DFT results

* SnCo₂U₂ in P4/mbm: DFT-LDA magnetization M 0.22 μB per atom
* GdMnO3 in Pnma, at 300 K: r2SCAN+U phonon thermal conductivity along the a axis 4.9 W/(m K), κ_lat (b axis) 6.8 W/(m K), c-axis phonon thermal conductivity k_ph 5.7 W/(m K)
* C₁₄H₁₆N₂O₆Zn in P1̄: r2SCAN+rVV10 nearest-neighbour bond length d(H–O) 0.98 Å, nearest-neighbour bond length d(H–C) 1.08 Å, nearest-neighbour bond length d(C–O) 1.24 Å, nearest-neighbour bond length d(N–C) 1.33 Å, NN C–C separation 1.39 Å, nearest-neighbour bond length d(N–Zn) 2.10 Å
* Ti₂CeO₆ in C2/c, T = 300 K: r²SCAN lattice contribution to the thermal conductivity along a within one grain of size 100 nm 2.1 W/(m K), b-axis κ_ph within one 100 nm crystallite 2.4 W/(m K), grain-interior phonon thermal conductivity parallel to c at 100 nm grain size 3.4 W/(m K)
* V4Cr3Fe in P4/mmm: r²SCAN logarithmic volume derivative of the magnetic moment 4.13, bulk modulus −V(∂P/∂V) 117 GPa
* AlIn₂Ag₈ in C2/m: r²SCAN CIELAB lightness L* 87, a* (CIELAB colour) 1, color parameter b* 9, chroma C* 9
* Co₈TiY₃ in R3m: PET-OMat-S (machine-learned potential) bulk modulus K 101 GPa
* BaSiN₂(010)/KLaTe₂(112̄0) interface: r2SCAN+rVV10 work per unit area to separate the interface into two free surfaces 0.49 J m-2, shortest nearest-neighbour distance across the interface 2.68 Å, interface dipole potential -2.25 eV
* MoTiSi₃C₅ in P3m1: SG4 near-Fermi-level density of states (DOS, window half-width ≈ 0.4 eV) 0.339 states/eV per atom
* CsAuCl4 in C2/c: r2SCAN+rVV10 (remark: without LO-TO splitting) ω_max(Γ) 354 cm^-1
* TiCdSi₂O₇ in C2, lattice fixed to that of CdZrSi₂O₇: GW (G0W0@HSE06) onset energy of strong light absorption (abs. coeff. 10/μm) 5.351 eV, R(589 nm) 8.757 %, n(589 nm) 1.841, imaginary part of the refractive index at 589 nm 0.000, n(193 nm) 1.955, imaginary part of the refractive index at 193 nm 0.772
* Cd(OH)2 in P-3m1: r2SCAN+rVV10 rate of change of the band gap with pressure 10.3 meV/GPa, theoretical derivative of the band gap with respect to ln V -0.52 eV, theoretical derivative of the smallest direct gap with respect to ln V -2.42 eV, bulk modulus −V(∂P/∂V) 50.6 GPa [measured: bulk modulus 37.6 GPa (powder, 300 K, X-ray diffraction in a diamond anvil cell)]
* AgC3O5N5 in P21/c: r²SCAN ΔE_hull 906 meV atom⁻¹, cohesion energy 4.39 eV/atom, crystallographic density D_x 2.73 g/cm³
* AlBe₂CuS₄ in Pc, substitutional nickel on the copper site: the study of a defect (r2SCAN, against HSE06's band edges) E_form (mid-gap Fermi level, growth conditions favoring the defect) 0.40 eV
* thiourea (CH₄N₂S) in Pnma, at 6 gigapascals: r2SCAN+D4 theoretical lowest direct band-gap energy E_dir 3.375 eV
* GaIn₅P₅Sb in Pmm2: r²SCAN formation energy from the elements -0.33 eV/atom
* CoMn2Se4 in C2/m: r²SCAN mean Bader basin volume V_Bader of Co 11.2 Å3, mean Bader basin volume V_Bader of Mn 11.1 Å3, mean Bader basin volume V_Bader of Se 24.7 Å3
* PtPd₆Mn₂ in C2/m: r²SCAN (remark: metallic, and in good metals electrons carry most of the heat) bulk/shear modulus ratio 2.95, compressional wave velocity 4.60 km/s, transverse sound velocity 2.22 km/s, Debye-averaged speed of sound 2.49 km/s, Debye characteristic temperature 302 K, theoretical minimum κ_L 0.83 W/(m K)
* AuCoTh₂ in P2₁/m: r²SCAN plasma frequency 3.86 eV, rms Fermi velocity ⟨v_F²⟩^(1/2) 4.44 ×10⁵ m/s, product of resistivity and mean free path 15.7 ×10⁻¹⁶ Ω m², minimum plasma frequency 3.56 eV, highest plasma frequency ω_p in any direction 4.09 eV, ρλ product along the best axis 14.3 ×10⁻¹⁶ Ω m²
* In₄RhCa in Pmma: r²SCAN density of states at the Fermi level 0.21 per eV per atom
* Al₃PAsSb in P3m1: GGA-PBEsol elastic tensor component C33 135.8 GPa, elastic tensor component C44 31.18 GPa, VRH Poisson's ratio 0.273, empirical Vickers hardness estimate 5.500 GPa, speed of sound (longitudinal, polycrystalline) 5.721 km/s, polycrystalline transverse sound velocity 3.198 km/s
* Cs6O(AsO4)Br in F-43m: r2SCAN+rVV10 theoretical band gap E_g 2.30 eV
* AuCaSb (101̄2) surface in P6₃mc, terminated by half a plane of Au, with Sb and 2 Ca beneath and, on the other side, terminated by half a plane of Au, with Sb beneath: r²SCAN average surface energy 0.62 J m-2, azimuthally averaged mean surface stress (tensile > 0) 0.5 N/m
* KNOF2 in Pnma, (001) surface, ending in O over N, 2 F, K and O: r²SCAN surface energy σ 0.23 J m-2